When cubic Sr2NiTeO6 (Fm-3m, #225) is calculated with DFT-r2SCAN, the Néel temperature is 45 K, the mean-field ordering temperature is 103 K, the paramagnetic Curie–Weiss temperature is -260 K, the bandwidth of the spin-wave dispersion is 51 meV, the maximum magnon velocity is 30 km/s and the minimum magnon velocity v_min is 8.7 km/s. As measured, Sr2NiTeO6 (monoclinic double perovskite, C2/m) has a Néel temperature of 35 K (powder). As measured, Sr2NiTeO6 (phase not stated) has a Curie-Weiss temperature of -210 K (nanostructure, nanocrystalline sample, magnetic susceptibility).

When hexagonal lanthanum iridium gold boride LaIr3AuB (P6/mmm, #191) is calculated with DFT-r2SCAN, the DOS(E_F) is 0.63 per eV per atom.

We ran r2SCAN with spin–orbit coupling on orthorhombic vanadium rhodium silicide VRhSi (Pnma, #62) and found that its vanadium orbital moment m_orb for S ∥ a is -0.012 μB.

We ran DFT-r2SCAN on tetragonal ruthenium palladium nickel germanide RuPd2NiGe2 (P-4m2, #115) (+1.5% uniaxial strain along [001]) and found that its theoretical E_gap is 0.0 eV.

We ran r2SCAN+U+rVV10 on tetragonal Cs2VCl5F (I4mm, #107) and found that its average volume per atom is 28 Å³/atom.

We ran DFT-PBEsol on orthorhombic intermetallic TiRh2 (Pnma, #62) and found that its theoretical E_gap is 0.0 eV.

We ran HSE06 with spin–orbit coupling on trigonal SbS (P-3m1, #164) and found that its thermoelectric power of the undoped crystal parallel to the a axis at room temperature is -77 uV/K, its thermoelectric power of the undoped crystal parallel to the a axis at 600 K is -34 uV/K and its thermoelectric power of the undoped crystal parallel to the a axis at 900 K is -18 uV/K.

When WTiSi3C5 (P3m1) (-0.8% uniaxial strain along [11-20]) is calculated with r2SCAN+D3(BJ)-ATM+SOC, the average volume per atom is 11 Å³/atom.

When hexagonal manganese boride MnB2 (P6/mmm, #191) (-1.2% uniaxial strain along [0001]) is calculated with DFT-PBEsol, the unit-cell parameter a is 2.994 angstrom, the lattice parameter c is 2.847 angstrom, the volumetric mass density is 5.754 g/cc, the mean nearest-neighbor separation is 1.899 angstrom, the smallest first-neighbour distance of manganese is 2.239 angstrom and the maximum distance from Mn to its first-shell neighbors is 2.239 angstrom. When unstrained MnB2 (P6/mmm) is measured, a = 3.006, c = 3.037 Å (powder X-ray diffraction). When unstrained MnB2 (hexagonal, P6/mmm) is measured, the density is 5.3 g/cm³ (298 K).

We ran DFT-r2SCAN on monoclinic SiPN3 (P21, #4) and found that its Froehlich coupling parameter of the electron polaron is 1.33, its electron-polaron binding energy E_b is 160 meV, its m*_pol (electron) is 1.1 m_0, its Frohlich coupling strength for holes is 1.99, its hole-polaron binding energy E_b is 235 meV and its effective mass of the hole polaron is 2.8 m_0.

When cubic intermetallic V6GaAl (Pm-3, #200) is calculated with DFT-r2SCAN, the volume dependence of the magnetic moment, ∂ln m/∂ln V is 3.12 and the bulk modulus B is 131 GPa.

We ran r2SCAN+rVV10 on rhombohedral La8As3NSe4 (R-3m, #166) and found that its DOS(E_F) is 0.37 per eV per atom.